Task: estimate the PBEsol result for B2 RuZr (space group #221) (pressure: 4 GPa).
Answer: intrinsic resistivity at 300 K 6.0 μΩ cm

Task: estimate the GW (G₀W₀@PBEsol) result for zinc-blende CdSe (pressure: 1.5 GPa).
Answer: computed minimum vertical band gap 1.279 eV
In experiments on CdSe (sphalerite, F-43m) at ambient pressure, the band gap is 1.7 eV (300 K, direct).

Q: What does LDA give for rhombohedral YTlS2 (space group #166) (using the KYS2 cell parameters)?
A: The lowest optical phonon frequency at Γ (imaginary shown as negative) is 57.31 cm-1.

Task: estimate the PBE0 result for LaSbF6 (space group Cm).
Answer: computed band-gap energy 6.93 eV

Q: What does PBEsol give for rhombohedral LuRbS2 (space group #166)?
A: The ρ is 5.321 g/cm³, the mean NN distance is 2.832 angstrom, the a-axis lattice constant is 3.936 angstrom, the c lattice constant is 22.65 angstrom and the mean bond length between the Rb site and its 6 nearest neighbours is 3.257 angstrom.
Measurements on LuRbS2 (R-3m) find a = 3.991 Å (X-ray diffraction).

Q: What does r2SCAN give for hexagonal InSr2 (space group #194)?
A: The ρ is 4.20 g/cm³, the formation energy ΔE_cp relative to the most competing phases is 47 meV/atom and the DOS at E_F is 0.83 per eV per atom.

Q: What does PBE give for rhombohedral SnNa5Sb (space group #160)?
A: The E_f is -0.24 eV atom⁻¹.

Task: estimate the PBEsol result for AlB2-type HfB2 (-2.4% [0001] uniaxial strain, lateral dimensions fixed).
Answer: mean NN distance 2.026 angstrom, d_min(B–first shell) 1.805 angstrom and distance from B to its farthest first-shell neighbor 1.805 angstrom